Simulation summary

compound & space group & case & theory & remark & result & measured \\
\hline
orthorhombic FeS2 & - & - & PET-OMAD-S (machine-learned potential) & - & mean lattice thermal conductivity at 300 K 64.93 W/(m K); mean lattice thermal conductivity at 300 K with a single isotope of each element 69.49 W/(m K) & FeS2 (Pa-3): thermal conductivity 40 W/(m K) (polycrystal, 300 K) \\
CaZnC2O6 & R-3 & - & PET-OMat-S (machine-learned potential) & - & mean lattice thermal conductivity at 300 K 3.071 W/(m K); lattice thermal conductivity across the c axis at 300 K 3.216 W/(m K); lattice thermal conductivity along the c axis at 300 K 2.780 W/(m K); mean lattice thermal conductivity at 300 K with a single isotope of each element 3.093 W/(m K) & - \\
Ge2Si & I41/amd, #141 & biaxial ε_∥ = +1%, (001) plane & PET-OMAD-S (machine-learned potential) & - & mean lattice thermal conductivity at 300 K 46.19 W/(m K); lattice thermal conductivity across the c axis at 300 K 52.61 W/(m K); lattice thermal conductivity along the c axis at 300 K 33.34 W/(m K); mean lattice thermal conductivity at 300 K with a single isotope of each element 54.51 W/(m K) & - \\
half-Heusler ScNiSb & F-43m & -0.5% biaxial strain in the (111) plane & PET-OMat-S (machine-learned potential) & - & mean lattice thermal conductivity at 300 K 12.89 W/(m K); lattice thermal conductivity across the c axis at 300 K 13.02 W/(m K); lattice thermal conductivity along the c axis at 300 K 12.62 W/(m K); mean lattice thermal conductivity at 300 K with a single isotope of each element 13.28 W/(m K) & unstrained ScNiSb (F-43m): thermal conductivity 8.1 W/(m K) (295 K, measured total) \\
TiSiO4 & I-4m2 & -1.2% uniaxial strain along [110] & PET-OMat-S (machine-learned potential) & - & mean lattice thermal conductivity at 300 K 17.93 W/(m K); lattice thermal conductivity across the c axis at 300 K 17.93 W/(m K); lattice thermal conductivity along the c axis at 300 K 17.93 W/(m K); mean lattice thermal conductivity at 300 K with a single isotope of each element 18.03 W/(m K) & - \\
zinc-blende ZnSe & - & - & DFT-PBEsol & - & mean lattice thermal conductivity at 300 K 20.12 W/(m K); mean lattice thermal conductivity at 300 K with a single isotope of each element 21.18 W/(m K) & thermal conductivity 19 W/(m K) (298 K) \\
wurtzite CdS & P63mc, #186 & P = 6 GPa & PET-OMat-S (machine-learned potential) & - & mean lattice thermal conductivity at 300 K 6.397 W/(m K); lattice thermal conductivity across the c axis at 300 K 6.024 W/(m K); lattice thermal conductivity along the c axis at 300 K 7.144 W/(m K); mean lattice thermal conductivity at 300 K with a single isotope of each element 6.590 W/(m K) & CdS (P63mc) at ambient pressure: thermal conductivity 0.16 W/(cm K), or 16 W/(m K) (283 K); CdS (greenockite, P63mc) at ambient pressure: thermal conductivity 14 W/(m K) (in the basal plane), thermal conductivity 16 W/(m K) (along c) \\
GaAl2Sb3 & I-4m2 & - & PET-OMAD-S (machine-learned potential) & - & mean lattice thermal conductivity at 300 K 31.89 W/(m K); lattice thermal conductivity across the c axis at 300 K 33.35 W/(m K); mean lattice thermal conductivity at 300 K with a single isotope of each element 32.48 W/(m K) & - \\
InBN2 & P-4m2, #115 & - & PET-OMAD-S (machine-learned potential) & doubtful & mean lattice thermal conductivity at 300 K 37.77 W/(m K); lattice thermal conductivity across the c axis at 300 K 39.19 W/(m K); lattice thermal conductivity along the c axis at 300 K 34.93 W/(m K); mean lattice thermal conductivity at 300 K with a single isotope of each element 38.07 W/(m K) & - \\
B3 BeS & - & P = 12 GPa & PET-OMAD-S (machine-learned potential) & - & mean lattice thermal conductivity at 300 K 343.6 W/(m K); mean lattice thermal conductivity at 300 K with a single isotope of each element 399.0 W/(m K) & - \\
zinc-blende InP & F-43m & -0.5% uniaxial strain along [111] & PET-MAD-S 1.6 (machine-learned potential) & - & mean lattice thermal conductivity at 300 K 70.20 W/(m K); lattice thermal conductivity across the c axis at 300 K 70.41 W/(m K); lattice thermal conductivity along the c axis at 300 K 69.78 W/(m K); mean lattice thermal conductivity at 300 K with a single isotope of each element 70.88 W/(m K) & unstrained InP (F-43m): thermal conductivity 68 W/(m K) (300 K, handbook value); unstrained InP (cubic, F-43m): thermal conductivity 70 W/(m K); unstrained InP (zincblende, F-43m): thermal conductivity 70 W/(m K) (298 K) \\
B1 CaTe & - & P = 8 GPa & DFT-PBEsol & - & mean lattice thermal conductivity at 300 K 42.61 W/(m K); mean lattice thermal conductivity at 300 K with a single isotope of each element 48.15 W/(m K) & - \\
zincite (ZnO) & - & - & PET-OMat-S+D3(BJ) (machine-learned potential) & - & mean lattice thermal conductivity at 300 K 47.09 W/(m K); lattice thermal conductivity across the c axis at 300 K 43.44 W/(m K); lattice thermal conductivity along the c axis at 300 K 54.41 W/(m K); mean lattice thermal conductivity at 300 K with a single isotope of each element 52.40 W/(m K) & thermal conductivity 54 W/(m K) (hexagonal, 300 K, mean over crystal axes), thermal conductivity 60 W/(m K) (wurtzite, in the basal plane), thermal conductivity 54 W/(m K) (single crystal, along c, 300 K) \\
zinc-blende AlAs & - & P = 3 GPa & PET-OMat-S (machine-learned potential) & - & mean lattice thermal conductivity at 300 K 76.02 W/(m K); mean lattice thermal conductivity at 300 K with a single isotope of each element 76.02 W/(m K) & AlAs (sphalerite, F-43m) at ambient pressure: thermal conductivity 84 W/(m K) (300 K) \\
2H-ScCuO2 & - & - & PET-MAD-S 1.6 (machine-learned potential) & - & mean lattice thermal conductivity at 300 K 24.61 W/(m K); lattice thermal conductivity across the c axis at 300 K 20.93 W/(m K); lattice thermal conductivity along the c axis at 300 K 31.96 W/(m K); mean lattice thermal conductivity at 300 K with a single isotope of each element 25.27 W/(m K) & - \\
AlB2P2As & I-4m2, #119 & uniaxial strain ∥ [001]: +0.5% & PET-OMAD-S (machine-learned potential) & - & mean lattice thermal conductivity at 300 K 107.2 W/(m K); lattice thermal conductivity across the c axis at 300 K 128.1 W/(m K); mean lattice thermal conductivity at 300 K with a single isotope of each element 109.3 W/(m K) & - \\